Computed values

Q: What does r²SCAN give for HfTiN [C2/m]?
A: The unit cell dimension a is 11.10 Å, the lattice constant b is 3.132 Å, the c-axis length is 5.337 Å, the ρ is 9.550 g/cc, the mean nearest-neighbour distance is 2.130 Å and the conventional unit-cell parameter β is 115.7 °.

Q: What does PBEsol give for intermetallic MnIrPt2 [P4/mmm, No. 123]?
A: The unit cell dimension a is 3.812 Å and the c-axis length is 3.890 Å.

Q: What does PBE give for AlB2-type ScB2?
A: The unit cell dimension a is 3.143 Å and the c-axis length is 3.523 Å.
Experimentally, ScB2 (P6/mmm) has a = 3.148, c = 3.515 Å (295 K, quoted from earlier work).

Task: estimate the HSE06 result for AuRhGeS4 [Imma, No. 74] (ε_biax = -2.25% in the (100) plane).
Answer: unit cell dimension a 7.293 Å, lattice constant b 7.051 Å, c-axis length 9.740 Å, ρ 6.641 g/cc, mean nearest-neighbour distance 2.349 Å and smallest first-neighbour distance of gold 2.385 Å

Task: estimate the PBEsol result for P_Te (6-fold site) in a sheet of ordered As2S1.5Te1.5 (1/6 substitution).
Answer: unit cell dimension a 3.831 Å, lattice constant b 6.532 Å, thickness d from the bottommost to the topmost atom 6.638 Å, mean distance between the dopant and its 6 nearest neighbours 2.692 Å and relative change in area per atom -0.883 %

Task: estimate the r²SCAN result for InAlPSb [P2_1/m, No. 11] (ε_biax = +1% in the (001) plane).
Answer: unit cell dimension a 3.849 Å, lattice constant b 5.020 Å, c-axis length 9.735 Å, ρ 5.243 g/cc, mean nearest-neighbour distance 2.577 Å and smallest first-neighbour distance of aluminum 2.390 Å

Task: estimate the r²SCAN result for intermetallic Ta6Al7 [R-3m, No. 166].
Answer: unit cell dimension a 5.114 Å, c-axis length 27.65 Å, ρ 10.14 g/cc, mean nearest-neighbour distance 2.633 Å, smallest first-neighbour distance of aluminum 2.526 Å and longest Al–X distance (X = first-shell neighbor) 3.046 Å

Q: What does r²SCAN give for Ge4Si5C3 [Cm]?
A: The unit cell dimension a is 21.80 Å, the lattice constant b is 3.846 Å, the c-axis length is 5.576 Å, the ρ is 3.356 g/cc, the mean nearest-neighbour distance is 1.949 Å and the conventional unit-cell parameter β is 98.58 °.